We ran rigid-ion Morse (force field) on rhombohedral barium titanate (uniaxially strained by -0.8% along [1-100]) and found that its cell volume per atom is 12.8 Å3/atom. In experiments on unstrained BaTiO3 (R3m), the volume is 12.84 Å³/atom (diffraction). When ZrTi3N2 (space group Imma) is calculated with GGA-PBEsol, the cell volume per atom is 13.0 Å3/atom. When RbDyCdBr6 (space group No. 163) is calculated with r²SCAN+rVV10, the cell volume per atom is 36.2 Å3/atom. We ran r²SCAN on Ba3Rh7B2 (space group No. 166) and found that its cell volume per atom is 17.5 Å3/atom. When HfGe (space group No. 225) is calculated with TM, the cell volume per atom is 19.4 Å3/atom. We ran r²SCAN+rVV10 on CsLiBe2I3BrCl2 (space group No. 5) and found that its cell volume per atom is 32.4 Å3/atom. When Ba3La8AgF32 (space group No. 1) is calculated with PBE0, the cell volume per atom is 14.8 Å3/atom. When ZnInSbF6 (space group No. 143) is calculated with r²SCAN+rVV10, the cell volume per atom is 16.1 Å3/atom. We ran r²SCAN+rVV10 on SrLa6OsI12 (space group No. 148) and found that its cell volume per atom is 42.2 Å3/atom. As measured, it has a volume of 42.43 Å³/atom (diffraction). We ran r²SCAN on LiCaTiTaO6 (space group No. 146) and found that its cell volume per atom is 11.2 Å3/atom. We ran r²SCAN+U on Cu5FeSc6O13 (space group P-6m2) and found that its cell volume per atom is 12.5 Å3/atom. We ran r²SCAN on Mn6CoRh (space group No. 123) and found that its cell volume per atom is 13.4 Å3/atom. When Rb2NpS4 (space group No. 139) is calculated with r²SCAN+rVV10, the cell volume per atom is 30.7 Å3/atom. When SbCl3F6 (space group No. 64) is calculated with r²SCAN+rVV10, the cell volume per atom is 17.4 Å3/atom. In the lab, it shows a volume of 18.11 Å³/atom (130 K, diffraction). We ran GGA-PBEsol on BAl3PSb3 (space group No. 160) and found that its cell volume per atom is 24.8 Å3/atom. We ran r²SCAN on lammerite-β (Cu3(AsO4)2) (space group P21/c) and found that its cell volume per atom is 11.9 Å3/atom. Experimentally, it has a volume of 11.89 Å³/atom (diffraction). When BaMgBe2(BO3)2F2 (space group No. 165) is calculated with r²SCAN, the cell volume per atom is 10.0 Å3/atom. We ran HSE on La3YO6 (space group No. 148) and found that its cell volume per atom is 17.4 Å3/atom. When CuBS2 (space group No. 122) is calculated with r²SCAN, the cell volume per atom is 14.1 Å3/atom. When CsZnBiSb (space group I4/mmm) is calculated with r²SCAN+rVV10, the cell volume per atom is 35.5 Å3/atom. When K2CuFeCl6 (space group No. 225) is calculated with r²SCAN+U, the cell volume per atom is 23.4 Å3/atom. We ran r²SCAN on ZrMn6GaSi5 (space group P-6m2) and found that its cell volume per atom is 13.2 Å3/atom. We ran r²SCAN+rVV10 on C11H11CaNO7 (space group No. 2) and found that its cell volume per atom is 9.7 Å3/atom. When Ga2SbAs (space group No. 31) is calculated with r²SCANh, the cell volume per atom is 25.5 Å3/atom. When AuAlO2 (space group No. 166) is calculated with r²SCAN, the cell volume per atom is 11.1 Å3/atom. When WHfNbO6 (space group No. 1) is calculated with GGA-PBEsol, the cell volume per atom is 22.1 Å3/atom. When AsP3O4F4 (space group No. 1) is calculated with HSE06+D3(BJ) (remark: doubtful: it relaxed to a cell whose proportions differ from the given one's by over 8%), the cell volume per atom is 16.1 Å3/atom. We ran r²SCAN on HZO (HfZrO4) (space group No. 31) (uniaxially strained by +3% along [100]) and found that its cell volume per atom is 10.2 Å3/atom. We ran GGA-PBEsol on Cu2AuSn2 (space group P3m1) (at 3 GPa) and found that its cell volume per atom is 17.7 Å3/atom. We ran r²SCAN on Hf2N2Te (space group No. 71) and found that its cell volume per atom is 19.0 Å3/atom. When CdMnTe2 (space group Cm) (+2% biaxial strain in the (001) plane) is calculated with GGA-PBEsol, the cell volume per atom is 32.4 Å3/atom. We ran mBEEF on LiMg2InSe4 (space group No. 40) and found that its cell volume per atom is 26.2 Å3/atom.